Computed values

With r²SCAN, we obtain for Mo₄Co₃Ni₃ [#156] a lattice constant a of 2.656 Å, a lattice constant c of 21.23 Å, a density of 9.430 g/cm³ and a mean distance to the nearest neighbour of 2.526 Å. With r²SCAN with HSE06 band edges, we obtain for a Sc substitutional on Zr (Sc_Zr) in Zr₃N₄ (trizirconium tetranitride) [#62] (site 4c at 0.23 0.25 0.85, in equilibrium with the phases into which the crystal would decompose) a formation energy with Fermi level in mid gap of 1.06 eV. With PBEsol, we obtain for Nb5GaSn2 [C2/c] (remark: doubtful: it relaxed to a cell whose proportions differ from the given one's by over 8%) a volume of 17.9 Å³ per atom. In the lab, Nb5GaSn2 (I4/mcm) shows a volume of 18.13 Å³/atom (diffraction). Calculations on the (1 0 0) surface plane of CdZn₃Se₄ [#115] (CdZnSe₂ termination above Zn₂Se₂, from the bulk band edges) with HSE06 yield a surface ionization energy of 6.20 eV. Calculations on KSrSb [#216] with r²SCAN yield a calculated band gap of 1.77 eV. Calculations on AuZnIn [#216] with r²SCAN yield an absorption of a small sphere in water (400 to 700 nm) of 16 μm²/μm³ and an absorption of a small sphere in water (700 to 1350 nm) of 1.9 μm²/μm³. Calculations on hexagonal Mn3Ge [P63/mmc] with HISS yield a calculated band gap of 0.00 eV. In experiments on Mn3Ge (phase not stated), the band gap is 0 eV (a metal, no gap). With r²SCAN+rVV10, we obtain for Sn2TiTe2Se4 [C2/m] a lattice constant a of 6.840 Å, a lattice constant b of 11.55 Å, a lattice constant c of 6.218 Å, a density of 5.792 g/cm³, a mean distance to the nearest neighbour of 2.663 Å and a β of the conventional cell of 91.69 °. With r²SCAN, we obtain for alpha-tungsten diphosphide a permittivity at 633 nm (ε1) of 18 and a permittivity at 633 nm (ε2) of 11. With r²SCAN+rVV10, we obtain for K₃Na₂SnP₃ [#64] a field gradient Vzz (Sn) of -7.30 ×10²¹ V/m² and a field gradient's asymmetry (Sn) of 0.77. With Boltzmann equation in PET-MAD, on a structure that the potential relaxed and DFT didn't, we obtain for NaGaSnP₂ [#186] (temperature: 300) a mean lattice thermal conductivity at 300 K by the Boltzmann equation in a learned potential of 5.94 W/(m K), a lattice thermal conductivity in its best direction at 300 K by the Boltzmann equation in a learned potential of 8.15 W/(m K), a lattice thermal conductivity in its worst direction at 300 K by the Boltzmann equation in a learned potential of 1.53 W/(m K), a ratio of the best direction's lattice thermal conductivity to the worst's at 300 K by the Boltzmann equation in a learned potential of 5.32, a mean lattice thermal conductivity with one isotope of each element at 300 K by the Boltzmann equation in a learned potential of 6.20 W/(m K) and a mean width of the phonons, as a share of their frequency, at 300 K by the Boltzmann equation in a learned potential of 1.75 %. Calculations on a Pm3̄m FeNi₃ (111)/P6₃/mmc Al₅C₃N (0001) junction with r²SCAN+rVV10 (remark: this method failed a lab check: work of separation) yield a work of separation of 1.82 J/m². With HSE06, we obtain for AuSbO₄ [#15] a calculated band gap of 3.71 eV. With r²SCAN+rVV10, we obtain for CsRb₂HTe [#123] a field gradient Vzz (Cs) of -4.16 ×10²¹ V/m², a field gradient's asymmetry (Cs) of 0.00, a quadrupole coupling size (Cs) of 0.345 MHz, a highest NQR line (Cs) of 0.074 MHz, a field gradient Vzz (Rb) of -3.47 ×10²¹ V/m² and a field gradient's asymmetry (Rb) of 0.07. Calculations on C14H24AuKN2O6S2 [P-1] with HSE06 yield a calculated band gap of 4.77 eV. With r²SCAN, we obtain for Nb₃Rh₂Ir [#123] an electrons per atom (filled shells, Nb 4d) of 4.1, a band centre from the Fermi level (filled shells, Nb 4d) of -2.54 eV, an electrons per atom (filled shells, Rh 4d) of 8.2, a band centre from the Fermi level (filled shells, Rh 4d) of -2.95 eV, an electrons per atom (filled shells, Ir 5d) of 7.8 and a band centre from the Fermi level (filled shells, Ir 5d) of -3.30 eV. Calculations on Hf₂Fe₃Pt [#194] with r²SCAN yield a states at Fermi level with spin-orbit coupling of 0.38 per eV per atom and a cohesive energy with spin-orbit coupling of 5.63 eV/atom. Calculations on Cs₂SiS₃ [#12] with r²SCAN+rVV10 yield a shear modulus of 8.3 GPa, a Young's modulus of 21.8 GPa, a Poisson ratio of 0.31, a density of 3.32 g/cm³, a hydrostatic bulk modulus of 19.0 GPa and a universal anisotropy index of 2.7. Calculations on AgBiP2Se6 [R-3] (on the r2SCAN+rVV10 structure) with HSE06 yield a calculated band gap of 2.05 eV. When it is measured, the band gap is 1.44 eV (single crystal, optical transmission). Calculations on a Si-on-In antisite defect (Si_In) in In₂Si₂O₇ (indium pyrosilicate) [#12] (in the growth that favours it most) with r²SCAN with HSE06 band edges (remark: further charges may be stable) yield a formation energy with Fermi level at valence band top (charge 0) of 3.27 eV. Calculations on Ti₅MoZn₂ [#139] with r²SCAN yield a wavelength (dip in reflectance) of 600 nm and a reflectance (dip in reflectance) of 51 %. With r²SCAN shifted to the HSE06 gap, we obtain for Na₂B₂S₅ [#62] a refractive index at long wavelengths of 2.00, an electronic permittivity of 4.00, a refractive index at 589 nm of 2.07, a birefringence at long wavelengths of 0.427, a birefringence at 589 nm of 0.483 and a Abbe number of 18. With r²SCAN, we obtain for V3MoB4 [Pmm2] (remark: metallic, and in good metals electrons carry most of the heat) a bulk over shear modulus of 1.26, a longitudinal sound speed of 9.72 km/s, a transverse sound speed of 6.04 km/s, a mean sound speed of 6.66 km/s, a Debye temperature of 942 K and a minimum lattice thermal conductivity of 2.7 W/(m K). Calculations on Ta₂ZrWC₂ [#156] (on the lattice of Ta2NbWC2) with LDA yield a density of states within about 0.2 eV of the Fermi level of 0.325 states/eV per atom.